Computed values

Compound  Space group  Case  Method  Remark  Result  measured
ordered Cs0.75Rb0.25O  Pmm2  -  r2SCAN+rVV10  -  formation energy from the elements -1.21 eV atom⁻¹  -
Nb5Si2B  Ima2  -  GGA-PBE  -  formation energy from the elements -0.67 eV atom⁻¹  -
SnSb2Te4  -  Al on the Sn site in a sheet, under +1% of biaxial strain in its plane, 1 in 4  GGA-PBEsol  doubtful: the moment doesn't fit the electron count, so bands are partly filled on this k-mesh  total magnetization of the cell 0.778 μ_B; highest spin magnetic moment among all atomic sites 0.088 μ_B  -
PdBr2  Pnnm  -  HSE06+D3  -  calculated energy band gap 1.81 eV  -
Mg2MnO3  I4/mmm  -  r2SCAN+U  -  calculated energy band gap 2.81 eV  -
B1 BaO  -  at 3 GPa  GGA-PBEsol  -  a-axis lattice constant 5.424 Å; density ρ 6.381 g/cc; mean nearest-neighbour distance 2.712 Å; shortest Ba nearest-neighbour distance 2.712 Å; longest Ba bond length in the first coordination shell 2.712 Å; volume change -3.494 %  BaO (NaCl type, Fm-3m) at ambient pressure: a = 5.54 Å; BaO (halite type, Fm-3m) at ambient pressure: density 6.02 g/cm³
K2Se2  Cmce  -  r2SCAN+rVV10  -  atomic volume 32.8 A^3/atom  -
KNiO2  Ima2  -  r2SCAN+U  -  density ρ 3.55 g/cc  -
AgScSe2  P3m1  -  DD-r2SCANH with spin-orbit coupling  -  smallest vertical gap relative to the band gap E_g, both from DD-r2SCANH 0.41 eV  -
W2MoN3  P-6m2  Ti on the W site, 1 in 8  r²SCAN  -  a-axis lattice constant 2.862 Å; c 8.613 Å; average of the 6 shortest interatomic distances from the doping site 2.164 Å; atomic volume change ΔΩ/Ω_0 -0.552 %  -
Fe2Ir2Al  I4/mmm  -  GGA-PBE  -  largest site-resolved magnetic moment 2.92 μ_B; μ_0M_s 1.19 T; absolute spin polarisation at the Fermi level 49 %; energetic preference for ferromagnetism over the lowest-lying alternative ordering 49 meV per magnetic atom  -
Ti2GaSb3  P-4m2  -  r²SCAN  -  majority-minus-minority spin polarisation of the current 0.0 %; min. plasma freq. over all directions 1.72 eV; largest plasma energy ħω_p along any direction 4.17 eV; ρλ 20.5 10⁻¹⁶ Ω m²; (ρλ)_min (best transport axis) 14.9 10⁻¹⁶ Ω m²; ρλ along the worst axis 82.6 10⁻¹⁶ Ω m²  -
Ni5Be4B  C2/m  -  r²SCAN  -  calculated energy band gap 0.00 eV  -
α-Ta  -  -  r²SCAN  -  intrinsic resistivity at 300 K 14.4 μΩ-cm  resistivity 13.4 μΩ cm (293 K)
NiSe  Pca2_1  -  r²SCAN  -  density ρ 5.85 g/cc; energy relative to the most stable decomposition products 120 meV/atom; E_coh 3.82 eV atom⁻¹  NiSe (mäkinenite (γ), R3m): density 7.22 g/cm³ (calculated from X-ray cell); NiSe (phase not stated): cohesive energy 728 kJ/mol (heats of formation)
Ba3TeO6  C2/c  temperature: 300  Boltzmann equation in r2SCAN  -  κ_l,avg (300 K, phonon BTE, r2SCAN) 0.60 W/(m K); lattice thermal conductivity along the least conductive direction at 300 K (BTE, r2SCAN) 0.54 W/(m K); ratio of largest to smallest principal lattice thermal conductivity at 300 K from the phonon Boltzmann equation at the r²SCAN level 1.23; r2SCAN average phonon linewidth-to-frequency ratio at 300 K 7.9 %; proportion of the phonon thermal conductivity due to interband tunnelling at 300 K in r2SCAN 69 %  -
Sr3Ge3H2  C2/m  -  r2SCAN+rVV10  -  atomic volume 23.8 A^3/atom  -
M-type YTaO4  -  -  r²SCAN  -  atomic volume 12.3 A^3/atom  YTaO4 (P2/c): volume 12.22 Å³/atom (diffraction)
Sr2Hg  Pnma  -  r²SCAN  the magnetic order is undecided  magnetization M 0.09 μ_B/atom  -
ordered Mg0.5Zn0.5O  P4/mmm  -  rigid-ion Morse (force field)  -  atomic volume 9.3 A^3/atom  -
thortveitite-type Cd2As2O7  -  +1.5% biaxial strain in the (001) plane  SCAN  -  calculated smallest valence-to-conduction band gap at the same k-point 2.269 eV  -
ordered In0.5Ga0.5N  P-4m2  -  PET-MAD-S 1.6 (machine-learned potential)  -  atomic volume 13.4 A^3/atom  -
HfMoN  P3m1  -  r²SCAN  -  minimum optical phonon frequency ω_min at the Γ point (imaginary modes negative) 128.8 cm⁻¹  -
ScSi(SH)S3  Cm  -  r2SCAN+rVV10  -  density ρ 2.29 g/cc; E_coh 4.44 eV atom⁻¹  -